Calculations on trigonal AlYO3 (P3m1) with HSE06@PBE yield a theoretical smallest direct gap of 4.795 eV.

Calculations on rhombohedral GaBAs2 (R3m) (under biaxial strain of -1.5% in the (0001) plane) with DFT (LDA) yield a theoretical smallest direct gap of 0.465 eV.

With DFT (PBEsol), we obtain for LaYO3 (P3m1) (at 5 GPa) a theoretical smallest direct gap of 4.331 eV.

With hybrid DFT (HSE06), we obtain for antifluorite potassium sulphide a theoretical smallest direct gap of 3.647 eV.

Calculations on a 2D sheet of InS (indium monosulfide) (180°-twisted bilayer with S in the hollow position) with DFT (LDA) yield a theoretical smallest direct gap of 1.175 eV.

Calculations on delafossite silver indium oxide (R-3m) (under biaxial strain of +1.5% in the (0001) plane) with HSE06@PBE yield a theoretical smallest direct gap of 2.549 eV. When unstrained AgInO2 (3-layer polytype, R-3m) is measured, the smallest direct gap is 3.0 eV (powder, diffuse reflectance).

With AM05, we obtain for trigonal Zn4S3Se (P3m1) (under biaxial strain of +1.5% in the (0001) plane) a theoretical smallest direct gap of 1.742 eV.

With hybrid DFT (HSE06), we obtain for cassiterite (tin dioxide) (under an applied pressure of 3 GPa) a theoretical smallest direct gap of 2.809 eV. Measurements on SnO2 (P42/mnm) at ambient pressure find a band gap of 3.3 eV (powder, diffuse-reflectance absorption edge).

With hybrid DFT (HSE06), we obtain for tetragonal Al2AsSb (P-4m2) (+2.4% [001] uniaxial strain) a theoretical smallest direct gap of 1.406 eV.

Calculations on NaCl-type barium telluride with PBE+D3(BJ) yield a theoretical smallest direct gap of 1.887 eV.

Calculations on monoclinic La3Al3N2O6 (Cm) (+3% [010] uniaxial strain) with PBEsol+D3 yield a theoretical smallest direct gap of 2.396 eV.

Calculations on NaCl-type calcium sulfide with WC yield a theoretical smallest direct gap of 3.008 eV. In experiments on CaS (Fm-3m), the smallest direct gap is 5.3 eV.

Calculations on trigonal CaMg2N2 (calcium magnesium nitride) (P-3m1) (under biaxial strain of -1.6% in the (0001) plane) with hybrid DFT (HSE06) yield a theoretical smallest direct gap of 3.424 eV. As measured, unstrained CaMg2N2 (trigonal P-3m1) has a band gap of 3.2 eV (powder, 300 K, diffuse reflectance).

Calculations on O3-sodium cobalt oxide (R-3m) with PW91 yield a theoretical smallest direct gap of 1.096 eV.

Calculations on monoclinic Bi2Sb2Te5Se (Cm) with PBE+D3(BJ) (remark: doubtful: the gap is so narrow that the bands may be crossed or inverted) yield a theoretical smallest direct gap of 0.109 eV.

With DFT (PBE), we obtain for monoclinic OsRu3As8 (C2/m) a theoretical smallest direct gap of 0.680 eV.

With hybrid DFT (HSE06), we obtain for hexagonal diamond silicon (+0.5% [11-20] uniaxial strain) a theoretical smallest direct gap of 1.657 eV. In experiments on unstrained Si (phase not stated), the smallest direct gap is 3.4 eV (4.2 K, at the Γ point).

Calculations on a sheet of ZrSnS4 with DFT (PBEsol) yield a theoretical smallest direct gap of 0.843 eV.

With DFT (PBE), we obtain for Ge5STe4 (Cm) a theoretical smallest direct gap of 0.387 eV.

Calculations on zinc-blende cadmium telluride (F-43m) (under biaxial strain of +2.4% in the (001) plane, other dimensions fixed) with PBE0 yield a theoretical smallest direct gap of 1.895 eV. Experiment gives unstrained CdTe (cubic, F-43m) a band gap of 1.45 eV.

Calculations on ε-iron monosilicide (P213) with DFT (PBE) yield a theoretical smallest direct gap of 0.179 eV. Measurements on it find a smallest direct gap of 0.07 eV (cubic FeSi (B20), single crystal, 7 K, spectroscopic ellipsometry).

With hybrid DFT (HSE06), we obtain for GeSi7 (P3m1) a theoretical smallest direct gap of 1.544 eV.

With r2SCAN+D3(BJ), we obtain for a 2D sheet of monoclinic Sn2GeSe6 (C2/m) (layer count 1) a theoretical smallest direct gap of 0.674 eV.

With HSE06@PBE, we obtain for monoclinic SrC2N2Se2 (C2/c) (-3.6% [001] uniaxial strain, lateral dimensions fixed) a theoretical smallest direct gap of 4.236 eV.